[DFT (r2SCAN)] BaGe (Cmcm): net magnetization = 0.00 μB/atom
[DFT (r2SCAN)] Y₈As₄P₃S (#166): atomic volume = 23.6 Å3/atom
[DFT (r2SCAN)] ZrNbMn₂ (#225), (110) facet, film thickness 6.5 Å: net magnetization = 0.91 μB/atom
[r²SCAN+rVV10] CuAuTa2Se5 (P21/m): E_form = -0.60 eV atom⁻¹
[r²SCAN+rVV10] (C₁₀H₁₀N₂)(C₄O₄) (#2): atomic volume = 9.1 Å3/atom [observed: volume 9.91 Å³/atom (293 K, diffraction)]
[rev-vdW-DF2] hcp Dy (#194): longitudinal acoustic velocity (v_L) = 2.94 km s⁻¹, transverse elastic wave velocity = 1.70 km s⁻¹, Debye temp. = 179 K [observed: longitudinal speed of sound 2.96 km/s (298 K), transverse speed of sound 1720 m/s, Debye temperature 155 K (293 K, calorimetric)]
[r²SCAN+U] KCe₂I₆ (#162): m_e* (∥ ab) = 18 m_e
[r²SCAN+rVV10 with HSE06 band edges] stannite Cu₂HgSiTe₄, substitutional Al impurity at the Si site, at the chemical potential limit most favorable to the defect: defect formation energy at the valence band maximum (q = 0) = 0.51 eV, defect formation energy at the valence band maximum (q = -1) = 0.53 eV
[TPSSh] NaNbO₃ (#99): theoretical lowest direct band-gap energy E_dir = 3.530 eV [observed: NaNbO3 (Pbcm): smallest direct gap 4.45 eV (295 K, spectroscopic ellipsometry)]
[r²SCAN shifted to the HSE06 gap] K₂TeClF₅ (#14): direct optical absorption onset E_onset at 1 μm⁻¹ = 6.09 eV, theoretical absorption onset relative to the band gap = 0.00 eV, direct optical absorption onset E_onset at 10 μm⁻¹ = 6.30 eV, coefficient of direct absorption for 589 nm light = 0.00 per μm, ideal solar cell efficiency for a 0.5 μm thick absorber with direct absorption only = 0.0 %
[DFT (r2SCAN)] HfTa₄Mo (#12): ρλ along the worst axis = 9.43 ×10⁻¹⁶ Ω m²
[DFT (r2SCAN)] Ag₂CuSnSe₄ (#82), (100) facet, film thickness 14.7 Å: work function Φ = 5.25 eV